{"formula": "BaAsBS4", "sg": "C2/m", "xc": "r²SCAN", "CBM effective mass [m_e]": 0.70}
{"formula": "Al2GaIn3Sb6", "sg": "C222", "xc": "MS0", "CBM effective mass [m_e]": 0.03}
{"formula": "CsBr4", "sg": "P21/c", "xc": "r2SCAN+rVV10", "CBM effective mass [m_e]": 23.00}
{"formula": "h-BN", "sg": "P63/mmc", "xc": "r2SCAN+rVV10", "CBM effective mass [m_e]": 0.63}
{"formula": "n = 2 Ruddlesden–Popper phase Al2Pr2SrO7", "xc": "r²SCAN", "CBM effective mass [m_e]": 0.61}
{"formula": "Sr3BaSeTe3", "sg": "Amm2", "xc": "LDA", "remark": "doubtful", "CBM effective mass [m_e]": 0.32}
{"formula": "Zn2SiO4 phase II", "case": "-1% uniaxial strain along [001]", "xc": "GGA-PBEsol", "CBM effective mass [m_e]": 0.33}
{"formula": "C16H14N2O5", "sg": "P-1", "xc": "r2SCAN+rVV10", "CBM effective mass [m_e]": 6.70}
{"formula": "InMn2CuS4", "sg": "I-42m", "xc": "r²SCAN", "CBM effective mass [m_e]": 0.35}
{"formula": "SnZr2S2Se4", "sg": "P3m1", "xc": "rev-vdW-DF2", "remark": "doubtful: the gap is so narrow that the bands may be inverted", "CBM effective mass [m_e]": 0.44}
{"formula": "InGaP2", "sg": "Cmmm", "case": "3 + 3 superlattice", "experiment": "InGaP2 (alloy, F-43m): electron mass = 0.092 m_e (film, optically detected cyclotron resonance)", "xc": "GGA-PBEsol", "remark": "doubtful", "CBM effective mass [m_e]": 0.11}
{"formula": "C7H16NPSi", "sg": "P21/m", "xc": "r2SCAN+rVV10", "CBM effective mass [m_e]": 5.20}
{"formula": "C16H17NSi", "sg": "P21/m", "xc": "r2SCAN+rVV10", "CBM effective mass [m_e]": 1.80}
{"formula": "Cu3Sr2O4Br2", "sg": "I4/mmm", "xc": "r²SCAN", "CBM effective mass [m_e]": 1.00}
{"formula": "AlIn4CuTe8", "sg": "P-42m", "xc": "GGA-PBEsol", "CBM effective mass [m_e]": 0.28}
{"formula": "TeSe2", "sg": "C2/m", "case": "freestanding sheet, 3 layers", "xc": "HSE06+D3", "CBM effective mass [m_e]": 0.24}